Computed values

dilithium peroxide (Li<sub>2</sub>O<sub>2</sub>) (Pmmn, #59)
functional: DFT (r2SCAN)
remark: without LO-TO splitting
highest Γ-point phonon frequency: 867 cm-1
lab value: Li2O2 (P63/mmc): highest zone-centre phonon 790 cm⁻¹ (powder, Raman)

alpha-scandium
functional: vdW-DF2
remark: without LO-TO splitting
highest Γ-point phonon frequency: 216 cm-1
lab value: highest zone-centre phonon 230.5 cm⁻¹ (inelastic neutron scattering)

calcium diiodide (CaI<sub>2</sub>) (Pnnm, #58)
functional: DFT (PBEsol)
remark: without LO-TO splitting
highest Γ-point phonon frequency: 194 cm-1

AlB2-type hafnium diboride (P6/mmm, #191)
functional: DFT (PBEsol)
remark: without LO-TO splitting
highest Γ-point phonon frequency: 823 cm-1

TiNbTaAl5 (P4/mmm)
functional: PET-MAD-S 1.6 (machine-learned potential)
remark: without LO-TO splitting
highest Γ-point phonon frequency: 318 cm-1

rock salt tantalum(IV) carbide (Fm-3m, #225), +0.8% biaxial strain parallel to (001)
functional: DFT (LDA)
remark: without LO-TO splitting
highest Γ-point phonon frequency: 582 cm-1

silver orthothiophosphate (Ag<sub>3</sub>PS<sub>4</sub>) (I-42m, #121)
functional: DFT (r2SCAN)
remark: without LO-TO splitting
highest Γ-point phonon frequency: 488 cm-1

KAsS2 (Cc)
functional: DFT (r2SCAN)
remark: without LO-TO splitting
highest Γ-point phonon frequency: 400 cm-1

Pb<sub>3</sub>IBrF<sub>4</sub> (I4mm, #107)
functional: r²SCAN+rVV10
remark: without LO-TO splitting
highest Γ-point phonon frequency: 339 cm-1

ZnO (F-43m), +1.2% biaxial strain in the (001) plane
functional: DFT (PBEsol)
remark: without LO-TO splitting
highest Γ-point phonon frequency: 385 cm-1
lab value: ZnO (P63mc): highest zone-centre phonon 552 cm⁻¹ (the silent B1 mode, at 10 K, by inelastic neutron scattering, on a single crystal)

LiIS<sub>3</sub> (P6<sub>3</sub>, #173)
functional: SevenNet-0 (machine-learned potential)
remark: without LO-TO splitting
highest Γ-point phonon frequency: 538 cm-1

Na3Al3(BO3)4 (I-43d)
functional: DFT (r2SCAN)
remark: without LO-TO splitting
highest Γ-point phonon frequency: 1412 cm-1

rock salt yttrium monosulphide
functional: AM05
remark: without LO-TO splitting
highest Γ-point phonon frequency: 298 cm-1

alpha-lithium iodate
functional: DFT (PBEsol)
remark: without LO-TO splitting
highest Γ-point phonon frequency: 782 cm-1
lab value: highest zone-centre phonon 848 cm⁻¹ (single crystal, E1 polar mode, Raman)

D022 tantalum trialuminide, -3.6% biaxial strain parallel to (110)
functional: DFT (r2SCAN)
remark: without LO-TO splitting
highest Γ-point phonon frequency: 437 cm-1

2H-carborundum
functional: Vashishta (force field)
remark: without LO-TO splitting
highest Γ-point phonon frequency: 1009 cm-1
lab value: SiC (3-layer polytype, F-43m): highest zone-centre phonon 795 cm⁻¹ (Raman)

dipalladium silicide (Pd<sub>2</sub>Si) (Fm-3m, #225)
functional: DFT (PBE)
remark: without LO-TO splitting
highest Γ-point phonon frequency: 310 cm-1

VMoHfC<sub>2</sub> (R3m, #160)
functional: SevenNet-0 (machine-learned potential)
remark: without LO-TO splitting
highest Γ-point phonon frequency: 625 cm-1

Ag<sub>2</sub>CuCo (Fm-3m, #225)
functional: EAM (force field)
remark: without LO-TO splitting
highest Γ-point phonon frequency: 199 cm-1

SnPt<sub>2</sub>Y (Fm-3m, #225)
functional: DFT (LDA)
remark: without LO-TO splitting
highest Γ-point phonon frequency: 179 cm-1

ScZn<sub>2</sub>KTe<sub>4</sub> (P-3m1, #164)
functional: DFT (r2SCAN)
remark: without LO-TO splitting
highest Γ-point phonon frequency: 248 cm-1

CdZn3S4 (Cm)
functional: DFT (PBEsol)
remark: without LO-TO splitting
highest Γ-point phonon frequency: 329 cm-1

rock-salt SnAs (Fm-3m)
functional: PET-MAD-S 1.6 (machine-learned potential)
remark: without LO-TO splitting
highest Γ-point phonon frequency: 49 cm-1

InAg<sub>2</sub>Au (P-3m1, #164)
functional: DFT (PBEsol)
remark: without LO-TO splitting
highest Γ-point phonon frequency: 166 cm-1